First-principles data

- monoclinic MnK<sub>2</sub>Br<sub>4</sub>Cl<sub>2</sub> in C2/m: r2SCAN+U+rVV10 shifted to the HSE06 gap refractive index at 589 nm (at 13° from c) 2.87, refractive index at 589 nm (at 26° from a) 2.79, refractive index at 589 nm (at 8° from b) 3.36
- monoclinic MoBa<sub>3</sub>O<sub>6</sub> in C2/m, n-type conduction: HSE06 + SOC Seebeck coefficient at 300 K (doping 1e+18 per cm³) -499 μV/K, Seebeck coefficient at 300 K (doping 1e+19 per cm³) -305 μV/K, Seebeck coefficient at 300 K (doping 1e+20 per cm³) -149 μV/K, Seebeck coefficient at 300 K (doping 1e+21 per cm³) -62 μV/K
- GaP<sub>0.25</sub>As<sub>0.75</sub> in P6<sub>3</sub>mc, disordered solid solution: r2SCAN mean nearest neighbour distances (Ga–P) 2.38 Å, mean nearest neighbour distances (Ga–As) 2.45 Å
- tetragonal AuNiSrP in P4/nmm: r2SCAN states at the Fermi level per eV per atom of its element (Sr 4d) 0.32, states at the Fermi level per eV per atom of its element (Ni 3d) 0.80, states at the Fermi level per eV per atom of its element (Au 5d) 0.043, states at the Fermi level per eV per atom of its element (P 3p) 0.48
- beta-C2S, oxygen-site nitrogen, 4e site at (0.33, 0.75, 0.31), most favorable growth conditions for the defect: r2SCAN with HSE06 band edges formation energy with Fermi level at valence band top (charge +3) 0.64 eV, formation energy with Fermi level at valence band top (charge +2) -0.01 eV, formation energy with Fermi level at valence band top (charge +1) 0.92 eV, formation energy with Fermi level at valence band top (charge 0) 2.08 eV, formation energy with Fermi level at valence band top (charge -1) 4.59 eV
- monoclinic W<sub>4</sub>Zn<sub>3</sub>CdO<sub>16</sub> in P2, +2% (100) biaxial strain, out-of-plane dimension fixed: r2SCAN (remark: without LO-TO splitting) top optical phonon 887 cm-1
- Sr2Ag6P5 in I4/mmm: r2SCAN unscreened plasma energy of free electrons 2.96 eV, least unscreened plasma energy over polarisations 2.66 eV, lowest plasmon 13.65 eV, sunlight absorbed by an opaque piece 62 %, daylight through a 10 nm film 45 %, width of hyperbolic range 0.00 eV
- MgCrO4 in I-4: r2SCAN0 volume 22.4 Å³/atom; vs measured: MgCrO4 (Cmcm): volume = 11.78 Å³/atom (diffraction)
- NiSn4 in Fmmm: LDA density of states within about 0.4 eV of the Fermi level 0.455 states/eV per atom
- monoclinic C<sub>10</sub>H<sub>15</sub>NO<sub>2</sub>S in P2<sub>1</sub>: r2SCAN+rVV10 electrons per atom (filled shells, N 2p) 3.8, band centre from the valence band top (filled shells, N 2p) -2.88 eV, electrons per atom (filled shells, S 3p) 1.7, band centre from the valence band top (filled shells, S 3p) -6.27 eV
- NiRh3Ga2 in P4/mmm: r2SCAN magnetisation 0.28 T, spin polarisation at Fermi level -62 %
- La2Pd9Bi in P4/mmm: r2SCAN (remark: metallic, and in good metals electrons carry most of the heat) bulk over shear modulus 2.76, longitudinal sound speed 4.10 km/s, transverse sound speed 2.02 km/s, mean sound speed 2.27 km/s, Debye temperature 258 K, minimum lattice thermal conductivity 0.66 W/(m K)